Calculations on CuSrP (space group P6₃/mmc, No. 194) with PET-OMAD-S (machine-learned potential) (remark: without LO-TO splitting) yield a highest Γ-point phonon frequency of 267 1/cm.
Calculations on monoclinic Al₂SrO₄ with DFT-r2SCAN (remark: without LO-TO splitting) yield a highest Γ-point phonon frequency of 898 1/cm.
Calculations on NiPdSi₄ (space group R-3m, No. 166) with PET-OMat-S (machine-learned potential) (remark: without LO-TO splitting) yield a highest Γ-point phonon frequency of 336 1/cm.
Experiment gives BN (hexagonal layered (h-BN), P63/mmc) at ambient pressure a highest zone-centre phonon of 1365 cm⁻¹ (powder, Raman spectroscopy). With DFT-PBEsol, we obtain for w-BN (at 6 GPa) (remark: without LO-TO splitting) a highest Γ-point phonon frequency of 1128 1/cm.
Calculations on InFe₃ (space group Pm-3m, No. 221) with PET-OMat-S (machine-learned potential) (remark: without LO-TO splitting) yield a highest Γ-point phonon frequency of 248 1/cm.
Experimentally, unstrained GeO2 (rutile-type, P42/mnm) has a highest zone-centre phonon of 873 cm⁻¹ (300 K, micro-Raman spectroscopy). Calculations on rutile GeO₂ (-3.6% biaxial strain in the (001) plane) with CHGNet 0.3.0 (machine-learned potential) (remark: without LO-TO splitting) yield a highest Γ-point phonon frequency of 793 1/cm.
With PET-OMat-S (machine-learned potential), we obtain for Mo₃W₅ (space group R32, No. 155) (remark: without LO-TO splitting) a highest Γ-point phonon frequency of 257 1/cm.
Calculations on AlCaSiH (space group P3m1, No. 156) with DFT-r2SCAN (remark: without LO-TO splitting) yield a highest Γ-point phonon frequency of 1312 1/cm.
With r²SCAN+rVV10, we obtain for InTeBr (space group P2₁/c, No. 14) (remark: without LO-TO splitting) a highest Γ-point phonon frequency of 213 1/cm.
Calculations on K2ScTcO6 (space group Fm-3m) with DFT-r2SCAN (remark: without LO-TO splitting) yield a highest Γ-point phonon frequency of 847 1/cm.
Calculations on Ta3VC2 (space group P3m1) with DFT-PBEsol (remark: without LO-TO splitting) yield a highest Γ-point phonon frequency of 679 1/cm.
With DFT-r2SCAN, we obtain for OsTeS (space group P2₁3, No. 198) (remark: without LO-TO splitting) a highest Γ-point phonon frequency of 352 1/cm.
Calculations on alpha-MoCl₃ (space group C2/m, No. 12) with PBE+U+D3 (remark: without LO-TO splitting) yield a highest Γ-point phonon frequency of 317 1/cm.
With PET-OMAD-S (machine-learned potential), we obtain for calcite LuBO3 (space group R-3c) (remark: without LO-TO splitting) a highest Γ-point phonon frequency of 1193 1/cm.
With PBE+rVV10L, we obtain for hcp Ag (space group P6₃/mmc, No. 194) (at 4.5 GPa) (remark: without LO-TO splitting) a highest Γ-point phonon frequency of 182 1/cm.
Calculations on NbTaMo2 (space group Cmmm) with DFT-PBEsol (remark: without LO-TO splitting) yield a highest Γ-point phonon frequency of 241 1/cm.
Calculations on Al₂ScN₃ (space group I-4m2, No. 119) with DFT-PBEsol (remark: without LO-TO splitting) yield a highest Γ-point phonon frequency of 745 1/cm.
Calculations on HfTa₃C₄ (space group I4/mmm, No. 139) with DFT-PBEsol (remark: without LO-TO splitting) yield a highest Γ-point phonon frequency of 652 1/cm.
With DFT-PBEsol, we obtain for half-Heusler FeNbSb (at 3 GPa) (remark: without LO-TO splitting) a highest Γ-point phonon frequency of 279 1/cm.
With DFT-PBEsol, we obtain for WSiC₂ (space group P-4m2, No. 115) (remark: without LO-TO splitting) a highest Γ-point phonon frequency of 716 1/cm.
Calculations on Cr₂TbKO₈ (space group P2₁2₁2₁, No. 19) with DFT-r2SCAN (remark: without LO-TO splitting) yield a highest Γ-point phonon frequency of 1029 1/cm.
With PET-OMAD-S (machine-learned potential), we obtain for Li₂AgAu (space group Fm-3m, No. 225) (remark: without LO-TO splitting) a highest Γ-point phonon frequency of 407 1/cm.
With DFT-r2SCAN, we obtain for alpha-MoCs₂O₄ (space group Pnma, No. 62) (remark: without LO-TO splitting) a highest Γ-point phonon frequency of 906 1/cm.
With SevenNet-l3i5 (machine-learned potential), we obtain for VTa₃C₄ (space group Cmmm, No. 65) (remark: without LO-TO splitting) a highest Γ-point phonon frequency of 674 1/cm.